When Mg2SeTe in P4/mmm, no. 123 is calculated with rev-vdW-DF2, the V/N is 24.4 Å3/atom.

We ran r²SCAN on CrFe14Co in Cmmm and found that its V/N is 11.7 Å3/atom.

When MnTi3Sn2(PO4)6 in R3 is calculated with r2SCAN+U, the V/N is 13.2 Å3/atom.

When manganese gallium selenide in I-4, no. 82 ((001) in-plane biaxial strain of -3.6%) is calculated with PET-OMat-S (machine-learned potential), the V/N is 24.9 Å3/atom. As measured, unstrained MnGa2Se4 (I-4) has a volume of 24.76 Å³/atom (diffraction).